Simulation summary

When monoclinic ZnMo2O7 (P2_1) is calculated with r2SCAN meta-GGA, the m_h at 18° to [100] is 2.8 mₑ, the b-axis hole mass m_h,b is 4.5 mₑ and the m_h at 18° to the (001) plane normal is 15 mₑ.
When triclinic C13H10ClNO2 (P-1) is calculated with r2SCAN+rVV10, the formation energy is -0.19 eV atom⁻¹.
We ran r2SCAN with HSE06 band edges on antisite Bi on the Ag sublattice (BiAg) in tetragonal Ag3BiO3 (I4_1) (8b site (0.03, 0.59, 0.12), in equilibrium with the compound's decomposition products) (remark: further charges may be stable) and found that its energy of defect formation with the Fermi level at the gap centre is 2.46 eV.
When tetragonal ErMn4Al8 (I4/mmm) is calculated with r2SCAN meta-GGA, the V/N is 15.3 A^3/atom.
We ran r2SCAN meta-GGA on tetragonal La2Pt4GaAs3 (P-4m2) and found that its average Bader volume of La is 21.1 Å³, its average Bader volume of Pt is 21.9 Å³, its average Bader volume of Ga is 14.0 Å³ and its average Bader volume of As is 17.5 Å³.
We ran r2SCAN meta-GGA on monoclinic Sr2MgIn2N4 (C2/m) and found that its V/N is 16.3 A^3/atom.
When rhombohedral Ni2Sb3 (R-3c) is calculated with r2SCAN meta-GGA, the imaginary part of the interband dielectric function at 0.5 eV is 47, the imaginary part of the interband dielectric function at 0.75 eV is 89, the imaginary part of the interband dielectric function at 1 eV is 58, the imaginary part of the interband dielectric function at 1.25 eV is 38, the imaginary part of the interband dielectric function at 1.5 eV is 38 and the imaginary part of the interband dielectric function at 2 eV is 25.
We ran r2SCAN+rVV10 on monoclinic C4H7BF2N2O2 (P2_1/c) and found that its V/N is 8.9 A^3/atom. As measured, C4H7BF2N2O2 (P21/c) has a volume of 9.56 Å³/atom (120 K, diffraction).
When monoclinic Sr2PtZn2 (C2/m) is calculated with r2SCAN meta-GGA, the real part of the dielectric constant at a wavelength of 633 nm is -3.3 and the dielectric loss factor ε″ at 633 nm wavelength is 11.
When the (011) surface plane of orthorhombic Zr3InN (Cmcm) is calculated with r2SCAN meta-GGA, the surface formation energy is 1.72 J/m^2.
When orthorhombic BaLaMnSe3 (Cmcm) is calculated with r2SCAN+rVV10, the formation energy is -1.85 eV atom⁻¹.
When tetragonal MnNiAl2 (P4/mmm) is calculated with r2SCAN meta-GGA, the μ_Mn is 3.04 μ_B, the μ_Ni is 0.05 μ_B and the μ_Al is -0.06 μ_B.
When tetragonal LaCuZnSi2 (I-4m2) is calculated with r2SCAN meta-GGA (remark: metallic, and in good metals electrons carry most of the heat), the K/G is 1.61, the longitudinal sound velocity is 5.52 km s⁻¹, the v_t is 3.21 km s⁻¹, the mean sound velocity v_m is 3.57 km s⁻¹, the Debye temperature is 407 K and the minimum lattice thermal conductivity is 0.98 W/mK.
When Cs2Rb2Li2BiSb (Pm) is calculated with DFT (PBEsol), the S-wave velocity of the polycrystalline material is 1.241 km s⁻¹ and the Debye temperature Θ_D from the average sound velocity is 119.8 K.
We ran r2SCAN with HSE06 band edges on substitutional In on the Cd site (In_Cd) in brannerite-type cadmium metavanadate (C2/m) (under the most favorable growth conditions for the defect) (remark: further charges may be stable) and found that its energy of defect formation with the Fermi level at the gap centre is -0.61 eV.
We ran r2SCAN+rVV10 with HSE06 band edges on the VTe2–1L Bi2Se3 interface (remark: this method failed a lab check: a barrier's change between two contacts, against spectra) and found that its φ_Bp is 1.367 eV.
When orthorhombic YbGa2Se4 (Cccm) is calculated with r2SCAN+rVV10, the elastic tensor component C11 is 116 GPa, the elastic tensor component C12 is 24.3 GPa, the elastic tensor component C13 is 23.5 GPa, the elastic tensor component C22 is 69.9 GPa, the elastic tensor component C23 is 18.1 GPa and the elastic tensor component C33 is 76.4 GPa.
We ran r2SCAN meta-GGA on monoclinic Na2MgSiO4 (Pc) and found that its G-modulus is 37.9 GPa, its elastic modulus is 98.2 GPa, its negative ratio of transverse to axial strain is 0.30, its volumetric mass density is 2.68 g/cc, its bulk modulus under hydrostatic loading is 78.9 GPa and its universal anisotropy is 0.69.
When orthorhombic Ca3Pd2Au9 (Immm) is calculated with r2SCAN meta-GGA, the Pd 4d PDOS per atom integrated over occupied states is 9.5, the E_F-referenced center of mass of the occupied Pd 4d partial DOS is -2.45 eV, the Au 5d PDOS per atom integrated over occupied states is 9.8 and the E_F-referenced center of mass of the occupied Au 5d partial DOS is -4.35 eV.
We ran r2SCAN meta-GGA on Ge2B2O5 (P1) and found that its average on-site harmonic force constant for germanium is 174 N/m, its average on-site harmonic force constant for boron is 545 N/m and its average on-site harmonic force constant for oxygen is 342 N/m.
We ran r2SCAN meta-GGA on monoclinic Au2ZnSn2 (P2_1/m) and found that its elastic tensor component C46 is 3.1 GPa.
When tetragonal SrRhAs (I4_1md) is calculated with r2SCAN meta-GGA, the Fermi-level DOS projected onto Sr 4d orbitals (per eV per Sr atom) is 0.26, the Fermi-level DOS projected onto Rh 4d orbitals (per eV per Rh atom) is 0.83, the Fermi-level DOS projected onto As 4s orbitals (per eV per As atom) is 0.023 and the Fermi-level DOS projected onto As 4p orbitals (per eV per As atom) is 0.49.
When ZnGaAl4 (Cmcm) is calculated with r2SCAN meta-GGA, the imaginary part of the interband dielectric function at 3 eV is 8.5 and the imaginary part of the interband dielectric function at 5 eV is 1.7.
We ran r2SCAN+U+rVV10 on hexagonal Fr3V2Br9 (P6_3/mmc) (remark: without LO-TO splitting) and found that its highest optical phonon frequency at Γ is 277 cm⁻¹.
When Ag3Bi3TiS8 (R-3m) is calculated with r2SCAN + spin-orbit coupling (remark: The undoped crystal's own electrons and holes change the coefficient by 10 μV/K or more up to 10¹⁸ per cm³ at 600 K and up to 10¹⁹ at 900 K, and the second set's often at heavier doping and lower temperature too. Those values hang on the gap, and on giving electrons and holes the same relaxation time. r2SCAN usually makes a gap too narrow. HSE06 gives these bands a gap of 0.89 eV), the intrinsic Seebeck coefficient along the a axis at 300 K is 724 μV K⁻¹, the intrinsic Seebeck coefficient along the a axis at 600 K is 378 μV K⁻¹, the intrinsic Seebeck coefficient along the a axis at 900 K is 268 μV K⁻¹, the intrinsic c-axis thermopower at 300 K is 630 μV K⁻¹, the intrinsic c-axis thermopower at 600 K is 377 μV K⁻¹ and the intrinsic c-axis thermopower at 900 K is 283 μV K⁻¹.
When tetragonal Fe9ZnSi2 (I4/mmm) is calculated with r2SCAN meta-GGA, the bare Drude plasma energy is 5.31 eV, the lowest plasmon frequency is 18.54 eV, the solar absorptance at zero transmittance is 39 %, the VLT (10 nm film) is 21 %, the width of the hyperbolic region is 0.00 eV and the mean interband ε″ (800–2500 nm) is 28.
When monoclinic Pd4CuSn (C2/m) is calculated with r2SCAN meta-GGA, the real part of the dielectric constant at a wavelength of 633 nm is -8.4 and the dielectric loss factor ε″ at 633 nm wavelength is 15.
We ran rVV10 on orthorhombic ordered TiS1.5Te0.5 (Pmn2_1) and found that its lowest ω_opt(Γ) (< 0 if imaginary) is 14.22 cm⁻¹.
When In4Sb3P (Cm) (+1% uniaxial strain along [001]) is calculated with DFT (PBEsol) (remark: without LO-TO splitting), the highest optical phonon frequency at Γ is 279 cm⁻¹.
We ran DFT (PBEsol) on B19 WIr (Pmma) ((001) plane strained biaxially by +1.6%) and found that its lowest ω_opt(Γ) (< 0 if imaginary) is 85.48 cm⁻¹.
We ran r2SCAN meta-GGA on ZrWAl6 (C2/m) and found that its surface energy weighted by Wulff facet area fractions is 1.613 J/m^2, its ECS flatness is 1.02, its elongation of the equilibrium crystal habit is 1.08, its equilibrium morphology sphericity is 0.91 and its formation energy at a particle size of 5 nm is -0.125 eV atom⁻¹.
When Bi3CmS6 (P21/m) is calculated with r2SCAN+rVV10, the ⟨q_Bader⟩(Bi) is 1.37 e, the mean net atomic charge of curium from Bader analysis is 1.87 e and the ⟨q_Bader⟩(S) is -1.00 e.